Laboratory data

formula & method & cell volume V [Å³] \\
\hline
NaC (I41/acd, Z = 16, diffraction) & experiment & 585.3 \\
K3InAs2 (Ibam, Z = 4, diffraction) & experiment & 800.6 \\
Al2O3 (corundum, R-3c, hexagonal axes, 30 atoms per cell, room temperature or extrapolated to static limit) & experiment & 254.9 \\
ZrSe2 (P-3m1, 3 atoms per cell) & experiment & 75.54 \\